Simulation summary

We ran HSE06 on RhAsCl2 (space group P3m1) and found that its calculated minimum direct band gap is 2.87 eV and its calculated E_gap with SO coupling is 2.39 eV.
We ran r2SCAN on LiYbNb2O6F (space group I-4m2) and found that its spin polarization of the current is 19 %.
When C15 HfV2 (space group Fd-3m) is calculated with PBEsol, the aggregate shear modulus is 3.24 GPa, the polycrystalline elastic modulus E is 9.65 GPa, the Poisson's ratio (polycrystalline average) is 0.490, the elastic tensor component C11 is 163 GPa, the elastic tensor component C12 is 152 GPa and the elastic tensor component C13 is 152 GPa. Measurements on it find a Poisson's ratio of 0.37 (300 K, ultrasonic), a C11 of 128 GPa (Laves C15, 200 K) and a C12 of 102 GPa (Laves C15, 200 K).
We ran r2SCAN on Y3CuAg (space group Cmcm) and found that its heat of formation is -0.19 eV/atom.
When a (110) slab of AuCu2 (space group I4/mmm) (film thickness 4.3 Å) is calculated with r2SCAN, the surface energy is 1.21 J m⁻².
When Ba4SbBr3 (space group P2/c) is calculated with r2SCAN+rVV10, the N(E_F) including spin-orbit coupling is 0.48 per eV per atom.
We ran PBEsol on YCuS2 (space group C2/m) (remark: without LO-TO splitting) and found that its maximum zone-center phonon frequency (no LO-TO splitting) is 338 cm-1.
When Cs2PaBr5Cl (space group I4mm) is calculated with r2SCAN+rVV10, the atomic volume is 36.7 Å³/atom.
When conduction electrons in CaLa2PdO6 (space group P21/c) is calculated with r2SCAN + spin-orbit coupling, the thermopower S with 1e+18 carriers/cm³ at 900 K is -837 μV K⁻¹, the thermopower S with 1e+19 carriers/cm³ at 900 K is -639 μV K⁻¹, the thermopower S with 1e+20 carriers/cm³ at 900 K is -440 μV K⁻¹ and the thermopower S with 1e+21 carriers/cm³ at 900 K is -243 μV K⁻¹.
When TiP2S6 (space group Fdd2) is calculated with r2SCAN, the DOS effective mass m_d* of the conduction band is 6.5 m₀, the effective DOS N_c (T = 300 K) is 4.1e+20 cm⁻³, the gap to the next-higher conduction band is 0.00 eV, the hole effective mass m_p* is 2.0 m₀, the hole DOS mass m_dh is 4.8 m₀ and the effective density of states in the valence band at 300 K is 2.6e+20 cm⁻³.
When R-3m KErS2(0001) on Pa-3 MgTe2(110) is calculated with r2SCAN+rVV10 with HSE06 band edges (remark: 4f levels left out), the VBO (film relative to the substrate) is 1.21 eV and the CBO (film relative to the substrate) is 2.66 eV.
When NiIn10S10 (space group Pbam) is calculated with r2SCAN, the barycentre of the filled part of the S 3p band referenced to the valence band edge E_v is -2.58 eV.
When Ba2SrRhO6 (space group Fm-3m) is calculated with r2SCAN, the DOS effective mass m_d* of the conduction band is 1.3 m₀, the effective DOS N_c (T = 300 K) is 3.7e+19 cm⁻³, the gap to the next-higher conduction band in the same spin channel is 0.41 eV, the hole effective mass m_p* is 2.7 m₀, the hole DOS mass m_dh is 4.2 m₀ and the effective density of states in the valence band at 300 K is 2.2e+20 cm⁻³.
When Ba2NiGa (space group Amm2) is calculated with r2SCAN+rVV10, the bulk modulus is 26 GPa.
When Ca2Pt4ZnSn3 (space group P-4m2) is calculated with r2SCAN (remark: elastically unstable), the elastic tensor component C11 is 100 GPa, the elastic tensor component C12 is 73.7 GPa, the elastic tensor component C13 is 109 GPa, the elastic tensor component C33 is 151 GPa, the elastic tensor component C44 is 13.0 GPa and the elastic tensor component C66 is -3.4 GPa.
When YbMn2As2 (space group P-3m1) is calculated with r2SCAN, the ε_1 at 633 nm is 11 and the imaginary permittivity ε″ at 633 nm is 6.7.
We ran r2SCAN on Ca4InGe (space group C2/c) and found that its first-neighbor distance r(Ca–Ge) is 2.99 Å and its first-neighbor distance r(Ca–In) is 3.28 Å.
We ran r2SCAN+rVV10 on TaSeS (space group R3m) and found that its Ta 5d PDOS per atom integrated over occupied states is 3.8, its Se 4p PDOS per atom integrated over occupied states is 4.3, its selenium 4p band centre (filled states only, Fermi level at zero) is -3.03 eV, its S 3p PDOS per atom integrated over occupied states is 4.4 and its sulfur 3p band centre (filled states only, Fermi level at zero) is -3.57 eV.
When BiZrCl2 (space group P-1) is calculated with r2SCAN+rVV10 shifted to the HSE06 gap, the refractive index along the a axis at 589 nm is 3.31, the n (λ = 589 nm, E at 39° to c) is 2.56 and the n (λ = 589 nm, E at 50° to b) is 2.81.
We ran r2SCAN on YZr4Ru5 (space group P4/mmm) and found that its bulk modulus is 171 GPa.
When the (0001) surface of Ta7Nb2 (space group P-3m1) (ending in Nb over Ta and, on the other side, ending in Ta over Ta and Ta) is calculated with r2SCAN, the average surface energy is 2.75 J m⁻² and the mean surface stress (f_xx + f_yy)/2 (tension positive) is 1.2 N/m.
We ran LDA on Mg2OS (space group Pmmn) ((001) plane strained biaxially by -0.8%) and found that its calculated minimum direct band gap is 3.119 eV.
When BaCuCl3 (space group P21/c) is calculated with r2SCAN+rVV10, the CBM effective mass is 0.82 m₀.
When Hf3ZrSb2As2 (space group P-3m1) ((10-10) plane strained biaxially by +1.5%) is calculated with r2SCAN-L (remark: doubtful: the average over energy may be far from the value at the Fermi level itself, and can even change the other way), the density of states N(E) averaged over approximately E_F ± 0.4 eV is 0.303 states/eV per atom.
When CsLiSbCl6 (space group P312) is calculated with HSE06, the calculated band gap is 0.91 eV.
We ran r2SCAN+U on CoGaAlO4 (space group P41) and found that its average Co Bader charge is 1.38 e, its average Ga Bader charge is 1.94 e, its average Al Bader charge is 2.59 e and its average O Bader charge is -1.48 e.
When Ti migration by the vacancy mechanism in ZrO2 (space group P21/c) (monoclinic, on Zr's site, paired with a vacancy of Zr, charge -4) is calculated with HSE06, the migration barrier along [0 0 1] is 2.29 eV and the peak energy of the highest guest-atom jump is 2.29 eV.
We ran optB86b-vdW on Pd2NiRu5 (space group I4/mmm) and found that its density of states N(E) averaged over approximately E_F ± 0.2 eV is 1.425 states/eV per atom.
When CaLa3Rh2Si6 (space group P6/mmm) is calculated with r2SCAN, the ε_1 at 633 nm is 6.1 and the imaginary permittivity ε″ at 633 nm is 14.
When chalcopyrite cadmium silicon diarsenide (space group I-42d) is calculated with HSE06 + spin-orbit coupling, the ratio of electrical conductivity to relaxation time at 900 K without doping is 0.00048 ×10¹⁸ per Ω m s.
We ran r2SCAN on α-PbO2-type tin(IV) oxide (at 600 kelvin) and found that its frequency ω at which the normalized cumulative κ_L reaches 50% is 84 cm-1 and its frequency ω at which the normalized cumulative κ_L reaches 90% is 241 cm-1.
When CuVO3 (space group Im-3) is calculated with r2SCAN, the heat of formation is -1.84 eV/atom.